1. SrLa2Cu3Ag3 [P-62m], +1.6% uniaxial strain along [11-20], other dimensions held: DFT-PBEsol density of states within about 0.2 eV of the Fermi energy 0.660 states/eV per atom, E_strain 1.662 meV atom⁻¹, uniaxial tensile stress (negative in compression) 1.540 GPa
2. FePt [P4/nmm]: hybrid DFT (HSE06) (remark: doubtful: it relaxed to a cell whose proportions differ from the given one's by over 8%) density of states within about 0.2 eV of the Fermi energy 0.299 states/eV per atom, electron spin polarization in an energy window around E_F -21.84 %, maximum site-projected spin moment 3.413 μ_B [experiment: FePt (P4/mmm): ordered moment = 2.8 μB (for Fe)]
3. In3GaNSb3 [#6]: DFT-PBEsol density of states within about 0.2 eV of the Fermi energy 0.280 states/eV per atom
4. RuNbCN [#38]: HISS density of states within about 0.2 eV of the Fermi energy 0.342 states/eV per atom
5. MoRh6Sn [#123], biaxially strained by -1% in the (001) plane: DFT (r2SCAN) density of states within about 0.2 eV of the Fermi energy 0.574 states/eV per atom, E_strain 3.943 meV atom⁻¹, direction-averaged in-plane stress σ_ip (positive for tension) -4.255 GPa
6. Ga4NP2Sb [#156], -1% strain applied along the [1-100] axis: TM density of states within about 0.2 eV of the Fermi energy 0.120 states/eV per atom
7. CaYPt2, slab cut parallel to the (110) plane, ~10 Å thick, indexed on the ordered crystal's axes, outermost Ca replaced by Ba: DFT (r2SCAN) density of states within about 0.2 eV of the Fermi energy 0.463 states/eV per atom
8. RuRh4Pt4 [#139]: DFT (r2SCAN) density of states within about 0.2 eV of the Fermi energy 1.472 states/eV per atom
9. NbMo5 [#65]: r2SCAN+SOC density of states within about 0.2 eV of the Fermi energy 0.490 states/eV per atom
10. CrIr2Te4 [#12]: DFT-PBEsol density of states within about 0.2 eV of the Fermi energy 0.496 states/eV per atom, electron spin polarization in an energy window around E_F 35.25 %, maximum site-projected spin moment 3.211 μ_B
11. Ti2MoGe6 [#21], biaxially strained by -0.5% in the (001) plane: TASK density of states within about 0.2 eV of the Fermi energy 0.288 states/eV per atom
12. Li4RuO4 [#87]: hybrid DFT (HSE06) density of states within about 0.2 eV of the Fermi energy 0.215 states/eV per atom, electron spin polarization in an energy window around E_F 84.18 %, maximum site-projected spin moment 1.731 μ_B
13. PtAuPb2 [P-3m1]: DFT-PBEsol density of states within about 0.2 eV of the Fermi energy 0.440 states/eV per atom, average v_F 8.568 10⁵ m/s
14. Mg2Sc2Ti [#139], applied [001]–[110] shear of +1.5%: DFT-PBEsol density of states within about 0.2 eV of the Fermi energy 0.871 states/eV per atom, E_strain 0.893 meV atom⁻¹, shear stress 0.893 GPa
15. fluorite-type PtSn2 [Fm-3m]: DFT (r2SCAN) density of states within about 0.2 eV of the Fermi energy 0.317 states/eV per atom, average v_F 9.327 10⁵ m/s, polycrystalline shear modulus in the Voigt-Reuss-Hill approximation 27.57 GPa, Hill-averaged Young's modulus 76.06 GPa, c11 149.3 GPa, c12 83.30 GPa
16. RbSrMgIn [#216]: BEEF-vdW density of states within about 0.2 eV of the Fermi energy 1.015 states/eV per atom, average v_F 4.146 10⁵ m/s